| crystal | space group | case | functional | remark | result | experiment |
|---|---|---|---|---|---|---|
| Sc2TeS2 | Immm | conduction electrons | HSE06 + SOC | - | highest power factor over relaxation time (with a coefficient of at least 100 microvolt per K, 300 K) 6.7 ×10¹⁰ W/(m K² s) | - |
| InAs2Se6 | C2/c | - | r2SCAN+rVV10 | - | shear modulus 8 GPa; Young's modulus 20 GPa | - |
| In2IrLa8 | C2/m | - | r²SCAN | - | width of hyperbolic range 0.00 eV; mean interband ε2 from 800 to 2500 nm 44 | - |
| C22H12S2 | P21 | at p = 2 GPa | r2SCAN+D4 | - | volume 9.2 Å³ per atom | C22H12S2 (P21) at ambient pressure: volume 10.66 Å³/atom (293 K, diffraction) |
| TiS3 | P21/m | - | r2SCAN+D4 | - | lattice thermal conductivity along a at 300 K by the Boltzmann equation in r2SCAN 7.61 W/(m K); lattice thermal conductivity along b at 300 K by the Boltzmann equation in r2SCAN 16.59 W/(m K); lattice thermal conductivity along c at 300 K by the Boltzmann equation in r2SCAN 1.58 W/(m K); share of the heat-carrying phonons' scattering that is by four-phonon collisions at 300 K by the Boltzmann equation in r2SCAN 10.5 %; free path beyond which half of the heat is carried at 300 K by the Boltzmann equation in r2SCAN 37.3 nm; mean lattice thermal conductivity with one isotope of each element at 300 K by the Boltzmann equation in r2SCAN 8.62 W/(m K) | thermal conductivity 3.7 W/(m K) (polycrystal, 95% dense, 325 K, laser flash diffusivity), thermal conductivity 3.5 W/(m K) (polycrystal, 95% dense, laser flash diffusivity from 323 K) |
| beta-Hg2MoO4 | P21/c | - | r2SCAN+rVV10 shifted to the HSE06 gap | - | theoretical onset above band gap 0.02 eV; onset of direct absorption at 10 per μm 3.26 eV; direct absorption at 589 nm 0.00 per μm; efficiency of an ideal solar cell 0.5 μm thick by direct absorption 7.7 % | - |
| Ba8PdN2 | C2/m | - | r2SCAN+rVV10 | - | field gradient Vzz (N) -0.69 ×10²¹ V/m²; field gradient's asymmetry (N) 0.75; quadrupole coupling size (N) 0.340 MHz; highest NQR line (N) 0.319 MHz | - |
| MnMg2IBr5 | Cm | magnetic moments reversed on every other (110) plane | r²SCAN | doubtful: it includes the strain energy of another functional's geometry | energy relative to the ferromagnetic start -1.23 meV per Mn atom | - |
| Pd5Sb | Cmmm | - | r²SCAN | - | shear modulus 42.6 GPa; Young's modulus 118 GPa; Poisson ratio 0.38; density 11.5 g/cm³; hydrostatic bulk modulus 169 GPa; universal anisotropy index 1.5 | - |
| ZnHg2MgTe4 | Pmm2 | - | r2SCAN0 | - | theoretical smallest direct gap 2.041 eV | - |
| La5Fe2Bi | Fmmm | - | r²SCAN | - | states at Fermi level with spin-orbit coupling 0.62 per eV per atom | - |
| Co2O3H3Cl | C2/m | absolute temperature 300 K | r2SCAN+U | - | frequency below which heat is carried (50%) 61 cm-1; frequency below which heat is carried (90%) 140 cm-1 | - |
| MnNb(110) surface | Pm-3m | non-spin-polarized | r²SCAN | - | surface energy 2.95 J/m² | - |
| Sc4BBr5 | C2/m | - | r²SCAN | - | electrons per atom (filled shells, Sc 3d) 1.7; band centre from the Fermi level (filled shells, Sc 3d) -2.60 eV; electrons per atom (filled shells, B 2p) 2.9; band centre from the Fermi level (filled shells, B 2p) -1.81 eV; electrons per atom (filled shells, Br 4p) 5.4; band centre from the Fermi level (filled shells, Br 4p) -5.42 eV | - |
| PdV2C | R-3m | - | r²SCAN | - | mean Bader charge (V) 1.30 e; mean Bader charge (Pd) -0.81 e; mean Bader charge (C) -1.80 e | - |
| Sn2AgPt9 | P4/mmm | - | r²SCAN | - | interband ε2 (0.5 eV) 46; interband ε2 (0.75 eV) 46; interband ε2 (1 eV) 32; interband ε2 (1.25 eV) 31; interband ε2 (1.5 eV) 46; interband ε2 (2 eV) 35 | - |